{"formula": "RbKPdH2", "sg": "I4mm", "xc": "DFT-HSE06", "computed bandgap energy [eV]": 1.64}
{"formula": "2H beta-GaSe", "xc": "GW (G0W0@r2SCAN)", "computed bandgap energy [eV]": 2.22, "lab value": "band gap = 2.01 eV (295 K, photoluminescence peak)"}
{"formula": "PHF4", "sg": "No. 14", "xc": "r2SCAN+rVV10", "computed bandgap energy [eV]": 8.22}
{"formula": "SiC", "sg": "No. 65", "case": "at a pressure of 9 GPa", "xc": "HSE06+D3(BJ)", "computed bandgap energy [eV]": 0.00, "lab value": "SiC (hexagonal, P63mc) at ambient pressure: band gap = 2.86 eV (single crystal)"}
{"formula": "Li2BaSiO4", "sg": "No. 185", "xc": "DFT-HSE06", "computed bandgap energy [eV]": 6.31}
{"formula": "Al6C3N2", "sg": "No. 166", "xc": "DFT-r2SCAN", "computed bandgap energy [eV]": 0.00}
{"formula": "Ba2AmSbO6", "sg": "R-3", "xc": "DFT-HSE06", "computed bandgap energy [eV]": 2.71}
{"formula": "LiAg2PS4", "sg": "I-42m", "xc": "HSE06@PBE", "computed bandgap energy [eV]": 2.87}
{"formula": "3R-CuCNS", "case": "under uniaxial strain of +1.6% in the [11-20] direction", "xc": "DFT-HSE06", "computed bandgap energy [eV]": 3.52, "lab value": "unstrained CuCNS (beta, hexagonal (rhombohedral), R3m): band gap = 3.6 eV (powder, UV-visible absorption)"}
{"formula": "Cd4SSe2Te", "sg": "No. 115", "xc": "DFT-HSE06", "computed bandgap energy [eV]": 1.40}
{"formula": "Ba4Y3LuO10", "sg": "Cm", "case": "-3% biaxial strain in the (010) plane, other dimensions held", "xc": "DFT-HSE06", "computed bandgap energy [eV]": 4.13}
{"formula": "Tl2TeI6", "sg": "No. 14", "case": "using the r2SCAN-rVV10 relaxed structure", "xc": "G0W0@HSE06", "computed bandgap energy [eV]": 2.54, "lab value": "optical gap = 1.47 eV (optical)"}
{"formula": "Li2PrIrH8", "sg": "No. 164", "xc": "DFT-r2SCAN", "remark": "4f levels left out", "computed bandgap energy [eV]": 2.08}
{"formula": "Sc6Co16Si7", "sg": "Fm-3m", "xc": "DFT-r2SCAN", "computed bandgap energy [eV]": 0.00}
{"formula": "CaCuCl4", "sg": "No. 140", "xc": "DFT-HSE06", "computed bandgap energy [eV]": 2.22}
{"formula": "Li3SbSe4", "sg": "No. 215", "xc": "DD-RSH-CAM", "computed bandgap energy [eV]": 3.98}